According to PBEsol+DMFT, Co₂Ru₂NiAg [Amm2, No. 38] has a Sommerfeld parameter γ of 49.260 mJ/(mol K²).
At the PBEsol+DMFT level, ordered W₀.₂₅Mo₀.₇₅N [Pmm2, No. 25] shows a Sommerfeld parameter γ of 2.942 mJ/(mol K²).
At the PBEsol+DMFT level, Co₂AlSi₂ [P3̄m1, No. 164] (-3% biaxial strain in (0001), no Poisson relaxation) shows a Sommerfeld parameter γ of 3.435 mJ/(mol K²).
At the PBEsol+DMFT level, LuCu₆S₈ [Fm3̄m, No. 225] shows a Sommerfeld parameter γ of 8.92 mJ/(mol K²).
According to PBEsol+DMFT, Ta₂V₂CN₃ [P3m1, No. 156] has a Sommerfeld parameter γ of 22.024 mJ/(mol K²).
At the PBEsol+DMFT level, a (100) slab of YFeSi [P4/nmm, No. 129] (d_slab = 8.0 Å) shows a Sommerfeld parameter γ of 21.867 mJ/(mol K²).
At the PBEsol+DMFT level, NbZrSe₂Te₂ [C2/m, No. 12] shows a Sommerfeld parameter γ of 8.736 mJ/(mol K²).
According to PBEsol+DMFT, MoSi₂ [P4/mmm, No. 123] (at the lattice parameters of MoAl₂) has a Sommerfeld parameter γ of 4.623 mJ/(mol K²). When unstrained MoSi2 (I4/mmm) is measured, the Sommerfeld coefficient is 0.57 mJ/(mol K²) (low-temperature specific heat).
According to PBEsol+DMFT, AuNiP [P4/nmm, No. 129] has a Sommerfeld parameter γ of 5.250 mJ/(mol K²).
According to PBEsol+DMFT, V₂W₄C₃N₃ [P3m1, No. 156] has a Sommerfeld parameter γ of 7.82 mJ/(mol K²).
At the PBEsol+DMFT level, Ca4Mg2Co3Rh [C2] shows a Sommerfeld parameter γ of 83.57 mJ/(mol K²).
At the PBEsol+DMFT level, LuNb₂Al₄ [I4/mmm, No. 139] shows a Sommerfeld parameter γ of 7.595 mJ/(mol K²).
According to PBEsol+DMFT, PdRu₅Ge₃ [Amm2, No. 38] has a Sommerfeld parameter γ of 24.768 mJ/(mol K²).
At the PBEsol+DMFT level, Sc₆NiRu₂Ir₃ [C2/m, No. 12] shows a Sommerfeld parameter γ of 8.41 mJ/(mol K²).
At the PBEsol+DMFT level, Sc₃RuGa₃Ge₂ [P6̄2m, No. 189] shows a Sommerfeld parameter γ of 6.066 mJ/(mol K²).
At the PBEsol+DMFT level, FeN₄ [P1̄, No. 2] (-1% equibiaxial strain in (001)) shows a Sommerfeld parameter γ of 5.265 mJ/(mol K²).
At the PBEsol+DMFT level, Y₄CoCuS₂ [Amm2, No. 38] (-3% equibiaxial strain in (001)) shows a Sommerfeld parameter γ of 15.576 mJ/(mol K²).
According to PBEsol+DMFT, VS [Pnma] (+1% biaxial strain in the (001) plane, other dimensions held) has a Sommerfeld parameter γ of 7.342 mJ/(mol K²).
At the PBEsol+DMFT level, Nb₆WAl [Pm3̄, No. 200] shows a Sommerfeld parameter γ of 19.016 mJ/(mol K²).
According to PBEsol+DMFT, BaVS₃ [Pm3̄m, No. 221] has a Sommerfeld parameter γ of 9.725 mJ/(mol K²).
According to PBEsol+DMFT, SrMg2Co4Si4 [I-42m] (at 5 GPa) has a Sommerfeld parameter γ of 18.23 mJ/(mol K²).
According to PBEsol+DMFT, LuCoC₂ [Amm2, No. 38] has a Sommerfeld parameter γ of 5.116 mJ/(mol K²). In the lab, it shows a Sommerfeld coefficient of 5.92 mJ/(mol K²) (from 1.7 to 7.7 K, from the heat capacity, on a single crystal).
At the PBEsol+DMFT level, NiWSb₂ [P6₃/mmc, No. 194] shows a Sommerfeld parameter γ of 4.328 mJ/(mol K²).
At the PBEsol+DMFT level, ScNi2Al [P4/mmm] shows a Sommerfeld parameter γ of 6.684 mJ/(mol K²).
At the PBEsol+DMFT level, TiCo₄Pt [F4̄3m, No. 216] (-0.5% equibiaxial strain in (111)) shows a Sommerfeld parameter γ of 73.08 mJ/(mol K²).
At the PBEsol+DMFT level, NbNi2 [Immm] shows a Sommerfeld parameter γ of 6.564 mJ/(mol K²).
At the PBEsol+DMFT level, HfFe4Pd [F-43m] (+2.25% shear strain between [110] and [001]) shows a Sommerfeld parameter γ of 175.38 mJ/(mol K²).
At the PBEsol+DMFT level, Pd₂Ni₂In₂BiSb [Pm, No. 6] shows a Sommerfeld parameter γ of 11.896 mJ/(mol K²).
According to PBEsol+DMFT, Sc2FeIr2CoAl2 [P-4m2] has a Sommerfeld parameter γ of 31.008 mJ/(mol K²).
According to PBEsol+DMFT, La₂HfRuAs₂O₂ [P4̄m2, No. 115] has a Sommerfeld parameter γ of 7.160 mJ/(mol K²).
At the PBEsol+DMFT level, V₃S₂ [I4/mmm, No. 139] shows a Sommerfeld parameter γ of 8.700 mJ/(mol K²).
According to PBEsol+DMFT, VSn₃Se₈ [P3̄m1, No. 164] (-2.25% equibiaxial strain in (0001)) has a Sommerfeld parameter γ of 44.39 mJ/(mol K²).